DFT results

We ran r²SCAN on LiMgGa<sub>4</sub> (P-6m2) and found that its volume is 17.7 Å³/atom.

When RbZn<sub>4</sub>Sb<sub>3</sub> (P4/mmm) is calculated with r2SCAN+rVV10, the volume is 26.4 Å³/atom.

We ran r²SCAN on Mg<sub>3</sub>Pd (Fm-3m) and found that its calculated band gap is 0.00 eV.

We ran r²SCAN on ordered Al<sub>0.25</sub>In<sub>0.75</sub>Sb (P-43m) and found that its energy of mixing from InSb and AlSb in the F-43m structure is 5.969 meV/atom.

We ran GGA-PBEsol on BaPt2Al2 (I4/mmm) (wavelength: 633, thickness: 10) and found that its least plasma energy over polarisations is 3.95 eV, its ratio of the second-greatest to the greatest of the three principal plasma energies is 1, its reflectance at 633 nm is 71 %, its plasmonic quality −ε1/ε2 at 633 nm is 1.05, its lightness L* is 84 and its redness a* is -1.

We ran PET-OMAD-S (machine-learned potential) on wurtzite boron nitride and found that its shear modulus (Hill average) is 360.6 GPa, its Young's modulus (Hill average) is 813.9 GPa, its elastic constant C11 is 881.5 GPa, its elastic constant C12 is 163.6 GPa, its elastic constant C13 is 47.19 GPa and its elastic constant C33 is 1008 GPa. Experimentally, BN (cubic, F-43m) has a shear modulus of 405 GPa (polycrystal, 298 K). Experimentally, BN (α, P63/mmc) has a Young's modulus of 84.83 GPa (ceramic, 298 K, hot-pressed, parallel to pressing direction).

When Ca<sub>2</sub>Ir<sub>3</sub>Zn<sub>14</sub> (R-3m) is calculated with r²SCAN, the density is 8.64 g/cm³, the energy above competing phases is -50 meV/atom, the cohesive energy is 2.76 eV/atom and the states at Fermi level is 0.46 per eV per atom.

When SrZn<sub>2</sub>As<sub>2</sub> (P-3m1) is calculated with mBJ, the calculated smallest direct gap is 1.319 eV.

We ran GGA-PBE on Zr<sub>5</sub>C<sub>2</sub>N<sub>3</sub> (R-3m) (+1.2% biaxial strain in the (0001) plane) and found that its calculated band gap is 0.00 eV.

When RbAuCl<sub>3</sub> (C2/m) is calculated with r²SCAN, the density-of-states mass of the electrons is 1.39 mₑ, the electron mass in the lightest direction is 0.13 mₑ, the electrons' distance to the next band at their edge is 3.90 eV, the density-of-states mass of the holes is 1.25 mₑ, the hole mass in the lightest direction is 0.33 mₑ and the hole mass in the heaviest direction is 1.96 mₑ.

When CrB-type nickel monoboride (at 6 GPa) is calculated with DFT-LDA, the volume is 7.5 Å³/atom. When NiB (Cmcm) at ambient pressure is measured, the volume is 8.02 Å³/atom (diffraction).

We ran r²SCAN on Tl2Bi2MgTe5 (P3m1) and found that its density is 6.94 g/cm³, its energy above competing phases is 18 meV/atom and its cohesive energy is 2.66 eV/atom.

We ran r2SCAN, at 300 K with vibrations on Cu<sub>2</sub>Si<sub>3</sub>P<sub>5</sub> (Imm2) and found that its volume at 300 K with vibrations by r2SCAN is 17.88 Å³ per atom.

We ran GGA-PBE on Ru2TaSi (I4/mmm) and found that its shear modulus is 80 GPa and its Young's modulus is 216 GPa.

When TaB<sub>2</sub>PO<sub>8</sub> (R3) is calculated with r²SCAN, the net moment is 0.00 μB/atom.

We ran GGA-PBE on MnFe<sub>2</sub>P<sub>6</sub> (Pnnm) and found that its volume is 12.9 Å³/atom.

When SrAlPO (P6<sub>3</sub>mc) is calculated with HSE, the calculated least direct gap is 3.87 eV.

When Sc<sub>2</sub>H (P-3m1) is calculated with GGA-PBE, the density is 3.09 g/cm³, the energy above competing phases is 68 meV/atom, the cohesive energy is 3.77 eV/atom and the states at Fermi level is 0.97 per eV per atom.

When an atomically thin sheet of 1T-platinum(IV) selenide (P-3m1) (3 layers) is calculated with PBE+D3(BJ), the cleavage energy is 0.74 J/m2.

We ran r²SCAN on Al<sub>2</sub>SnO<sub>5</sub> (C2/c) and found that its density is 5.39 g/cm³, its energy above competing phases is 45 meV/atom and its cohesive energy is 5.80 eV/atom.

When Ca<sub>2</sub>IrN<sub>3</sub> (I4mm) is calculated with GGA-PBE, the net moment is 0.00 μB/atom.

When an atomically thin sheet of V<sub>2</sub>O<sub>2</sub>ClBr (Pmm2) (1 layer) is calculated with PBE+D3(BJ), the cleavage energy is 0.28 J/m2.

When CrVMo2O6 (No. 1) is calculated with r2SCAN+U, the volume is 11.0 Å³/atom.

We ran GGA-PBEsol on NaCaAs (P4/nmm) and found that its lowest optical phonon at the zone centre (negative if imaginary) is -50.34 cm⁻¹.